Simulation summary

C4H14Cl4N2Pd (P21/c) | r2SCAN+rVV10 | energy above hull: 45 meV/atom | cohesive energy: 3.77 eV/atom | density: 2.21 g/cm³
Yb2Sn (P63/mmc) | r²SCAN (remark: One compound that might be among its lowest competing phases, Yb5Sn3 (from the Materials Project, space group P6_3/mcm, with 16 atoms in its primitive cell), went uncalculated, so the energy above the hull may be too low) | energy above hull: 0.0 meV/atom
AgZnFeF6 (P-31c) | r2SCAN+U | energy above hull: 31 meV/atom | density: 4.60 g/cm³
Ra2ThS6 (P42/nmc) | r2SCAN+rVV10 | energy above hull: 0.0 meV/atom | cohesive energy: 5.03 eV/atom | density: 5.77 g/cm³ | formation energy with spin-orbit coupling: -1.900 eV/atom
NaAuS3 (C2/c) | r²SCAN | energy above hull: 80 meV/atom | cohesive energy: 3.09 eV/atom | density: 4.34 g/cm³ | formation energy with spin-orbit coupling: -0.415 eV/atom
AgTlPo (Pnma) | r2SCAN+rVV10 | energy above hull: 14 meV/atom | cohesive energy: 2.79 eV/atom | density: 9.84 g/cm³ | formation energy with spin-orbit coupling: -0.044 eV/atom
K5CoO2Te (P4/mmm) | r2SCAN+rVV10 | energy above hull: 0.0 meV/atom | cohesive energy: 3.24 eV/atom | density: 2.71 g/cm³ | formation energy with spin-orbit coupling: -1.259 eV/atom
CdB12H12 (Cc) | r2SCAN+rVV10 | energy above hull: 0.0 meV/atom | cohesive energy: 4.37 eV/atom | density: 1.91 g/cm³
K3TlF4 (I4/mmm) | r²SCAN | energy above hull: 15 meV/atom | cohesive energy: 3.67 eV/atom | density: 4.22 g/cm³ | formation energy with spin-orbit coupling: -2.629 eV/atom
Na4PaNp3Se8 (R-3m) | r2SCAN+rVV10 | energy above hull: 14 meV/atom | cohesive energy: 4.65 eV/atom | density: 6.60 g/cm³ | formation energy with spin-orbit coupling: -1.630 eV/atom
Fr2Tl3F5 (C2/m) | r²SCAN | energy above hull: 43 meV/atom | density: 7.71 g/cm³ | formation energy with spin-orbit coupling: -2.143 eV/atom
CsMnInBr4 (P21/m) | r2SCAN+U+rVV10 | energy above hull: 57 meV/atom | density: 4.26 g/cm³
Os2O3F7 (P21/c) | r2SCAN+rVV10 | energy above hull: 7 meV/atom | cohesive energy: 4.33 eV/atom | density: 6.00 g/cm³ | formation energy with spin-orbit coupling: -1.669 eV/atom
C12H13N5O2 (P-1) | r2SCAN+rVV10 | energy above hull: 247 meV/atom | cohesive energy: 4.88 eV/atom | density: 1.50 g/cm³
Na2TlBiCl6 (R3) | r2SCAN+rVV10 | energy above hull: 28 meV/atom | cohesive energy: 3.09 eV/atom | density: 3.96 g/cm³ | formation energy with spin-orbit coupling: -1.526 eV/atom
BaSn2S3 (C2/c) | r2SCAN+rVV10 | energy above hull: 104 meV/atom | cohesive energy: 4.16 eV/atom | density: 4.59 g/cm³ | formation energy with spin-orbit coupling: -1.093 eV/atom; vs lab value: BaSn2S3 (α, orthorhombic): density 4.828 g/cm³ (powder, experimental, below X-ray density)
C10H17NO3 (P21) | r2SCAN+rVV10 | energy above hull: 148 meV/atom | cohesive energy: 4.49 eV/atom | density: 1.35 g/cm³
CaZnAs (C2/m) | r²SCAN | energy above hull: 121 meV/atom | cohesive energy: 3.00 eV/atom | density: 4.75 g/cm³
SrAsSe3 (P21/c) | r2SCAN+rVV10 | energy above hull: 13 meV/atom | cohesive energy: 3.64 eV/atom | density: 4.77 g/cm³
Cs4Tc6Se13 (C2/c) | r2SCAN+rVV10 | energy above hull: 0.0 meV/atom | cohesive energy: 4.27 eV/atom | density: 5.59 g/cm³
orthorhombic Ga2Se3 | r2SCAN+rVV10 | energy above hull: 7 meV/atom | cohesive energy: 3.52 eV/atom | density: 5.07 g/cm³; vs lab value: Ga2Se3 (phase not stated): cohesive energy 3.37 eV per atom (heats of formation)
Sr3Th2NpN6 (C2/m) | r²SCAN | energy above hull: 9 meV/atom | cohesive energy: 5.67 eV/atom | density: 8.15 g/cm³ | formation energy with spin-orbit coupling: -1.484 eV/atom
KBS4O12Cl4 (Cc) | r²SCAN | energy above hull: 5 meV/atom | cohesive energy: 3.99 eV/atom | density: 2.04 g/cm³
Ba4Sb2O (I4mm) | r2SCAN+rVV10 | energy above hull: 0.0 meV/atom | cohesive energy: 4.29 eV/atom | density: 5.33 g/cm³ | formation energy with spin-orbit coupling: -1.815 eV/atom